Measured properties

Experiments find that ZnCr2O4 (Fd-3m, 56 atoms per cell, 298 K, diffraction) has a volume of the unit cell of 577.8 Å³.

Experiments find that FeS (P4/nmm, 4 atoms per cell, 298 K, powder X-ray diffraction) has a volume of the unit cell of 68.32 Å³.